Values from experiment

- Li2B4O7 (I41cd, 104 atoms per cell, 298 K, X-ray diffraction): cell volume (experimental) 924.6 Å³, or 8.89 Å³ per atom
- Fe3O4 (Fd-3m, 56 atoms per cell, single crystal, single-crystal X-ray diffraction): cell volume (experimental) 592.2 Å³, or 10.57 Å³ per atom
- SmF3 (hexagonal, P-3c1, Z = 6): cell volume (experimental) 298.4 Å³, or 12.43 Å³ per atom
- SrMgGe (Pnma, Z = 4): cell volume (experimental) 304.1 Å³, or 25.34 Å³ per atom
- AgBr (Fm-3m, 8 atoms per cell): cell volume (experimental) 192.5 Å³, or 24.06 Å³ per atom
- CoS2 (cP12, Pa-3, Z = 4): cell volume (experimental) 169.1 Å³, or 14.09 Å³ per atom
- NdFe4Al8 (ThMn12 type, I4/mmm, 26 atoms per cell, X-ray diffraction): cell volume (experimental) 388.5 Å³, or 14.94 Å³ per atom
- Ba2NdSbO6 (Fm-3m, Z = 4, diffraction): cell volume (experimental) 623.7 Å³, or 15.59 Å³ per atom
- Cs2LiGaF6 (P-3m1, Z = 1): cell volume (experimental) 172 Å³, or 17.20 Å³ per atom
- Ta4Co2C (eta (filled Ti2Ni type), Fd-3m, Z = 16): cell volume (experimental) 1557 Å³, or 13.90 Å³ per atom
- W (bcc, Im-3m, 2 atoms per cell, 293 K): cell volume (experimental) 31.49 Å³, or 15.75 Å³ per atom
- GdZn (CsCl-type cubic, Pm-3m, 2 atoms per cell, 300 K, powder XRD): cell volume (experimental) 46.83 Å³, or 23.42 Å³ per atom
- Cs3Sb5O14 (Pbam, 88 atoms per cell, diffraction): cell volume (experimental) 1443 Å³, or 16.40 Å³ per atom
- DyZn3 (Pnma, Z = 4, diffraction): cell volume (experimental) 296.4 Å³, or 18.53 Å³ per atom
- AlAs (zincblende, F-43m, 8 atoms per cell, 298 K): cell volume (experimental) 181.4 Å³, or 22.68 Å³ per atom
- CaIrO3 (orthorhombic perovskite, Pnma, Z = 4, powder, Pbnm setting): cell volume (experimental) 229.7 Å³, or 11.49 Å³ per atom